formula & symmetry & case & functional & remark & magnetization M [μB per atom] & observed \\
\hline
LiEuTiO4 & Pbcm & - & r²SCAN & - & 0.86 & - \\
tetragonal perovskite SRO & I4/mcm & (100) plane strained biaxially by +2.4%, remaining dimensions unchanged & r²SCAN & - & 0.42 & unstrained SrRuO3 (perovskite): saturation moment per atom = 0.32 μB (approximate, ground state) \\
arsenic tritelluride & P21/c & - & r²SCAN+rVV10 & - & 0.00 & - \\
L10 NiPt & - & - & r²SCAN-L & - & 0.55 & Ni0.5Pt0.5 (alloy, Fm-3m): saturation moment per atom = 0.22 μB (average moment per atom) \\
cobalt oxyfluoride & P41212 & uudd state & r²SCAN & - & 0.00 & - \\
MgCd2Se3 & Cmc21 & - & r²SCAN & - & 0.00 & - \\
SrCu(TeO3)2 & C2/c & - & r²SCAN+U & - & 0.00 & - \\
La6CoGa3 & P21/c & - & r²SCAN & - & 0.00 & - \\
Cu2InAlSe2S2 & P1 & - & r²SCAN & - & 0.00 & - \\
Mg2Co3In & Cmmm & - & HSE06 & - & 0.94 & - \\
MgCu & P63/mmc & - & r²SCAN & - & 0.00 & - \\
Rb3ZrSb2Te6 & C2/m & - & r²SCAN+rVV10 & - & 0.08 & - \\
Ba2InCrTe5 & Cmc21 & - & r²SCAN+rVV10 & - & 0.00 & - \\
LaAu3O6 & P21/m & - & r²SCAN & - & 0.00 & - \\
MgAg3Al & P21/c & - & r²SCAN & - & 0.00 & - \\
TiNi5Ge & I4/mmm & - & r²SCAN & the magnetic order is undecided & 0.01 & - \\
CdVO3 & Pnma & - & r²SCAN+U & - & 0.20 & net moment = 0.2 μB/atom (roughly, at 2 K, by SQUID magnetometry, on a polycrystal) \\
MnPd4Ni & P-1 & - & HSE06 & - & 0.18 & - \\
NdP5 & P21/m & - & r²SCAN & 4f moments left out & 0.00 & - \\
Sr8CaCu4Re3O24 & Pm-3m & - & r²SCAN+U & - & 0.03 & - \\
Ni4Pd4Cu5 & I4/m & - & r²SCAN & - & 0.28 & - \\
La2AlCr2N5 & P-1 & - & r²SCAN & - & 0.00 & - \\
VHf2SSe5 & Cm & - & optB88-vdW & - & 0.12 & - \\
γ′-trinickel aluminide & - & - & HSE06 & - & 0.31 & saturation moment per atom = 0.0575 μB (L12) \\